According to r2SCAN, AgGdOSe (space group P4bm) has an electric field gradient Vzz at Ag of 7.29 ×10²¹ V/m², an Ag quadrupolar asymmetry parameter ηQ of 0.91, an electric field gradient Vzz at O of 0.48 ×10²¹ V/m², an O quadrupolar asymmetry parameter ηQ of 0.03, a magnitude of CQ(O) of 0.299 MHz and a highest zero-field quadrupole resonance frequency of the O nuclei of 0.090 MHz.

At the PBE0 level, La on Zr's site next to Si on Hf's site in HfZrO4 (space group Pc) (an ordered alloy) (remark: the host may rearrange around La_Zr–Si_Hf(+1)) shows a binding energy (positive = bound) for La_Zr[0] + Si_Hf[+] → (La_Zr-Si_Hf)[+] of 0.90 eV.

At the r2SCAN level, BiPu₃H₃ (space group Pm3̄n) shows a dip position in the reflection spectrum of 520 nm and a reflectivity at the dip of 28 %.

According to r2SCAN, CoMn₃ (space group P1̄) has a maximum spin moment within an atomic sphere of 3.60 μB.

According to r2SCAN, L12 TaCo3 (space group Pm-3m) has a crystal density of 12.54 g/cm^3 and a DOS at the Fermi level of 0.67 per eV per atom. In the lab, it shows a density of 12.25 g/cm³ (α, Cu3Au type, X-ray density, metastable phase, X-ray diffraction).

At the r2SCAN+rVV10 level, SnLaTe (space group P4/nmm) shows an Im ε_inter at ħω = 0.5 eV of 12, an Im ε_inter at ħω = 0.75 eV of 6.7, an Im ε_inter at ħω = 1 eV of 16, an Im ε_inter at ħω = 1.25 eV of 9.4, an Im ε_inter at ħω = 1.5 eV of 5.5 and an Im ε_inter at ħω = 2 eV of 4.6.

According to PET-OMAD-S (machine-learned potential), CuIr₂Mg₆ (space group P3̄m1) has an atomic volume of 16.4 Å³/atom.

At the HISS level, Pt_Si (site 1 of 2) in alpha-trisilicon tetranitride (on 1 of 12 sublattice sites) shows a theoretical largest energy gap near the Fermi level of 2.254 eV and a theoretical energy separation between the highest filled and lowest empty states of 2.254 eV. When undoped Si3N4 (P31c) is measured, the optical gap is 5.6 eV (powder, diffuse reflectance edge).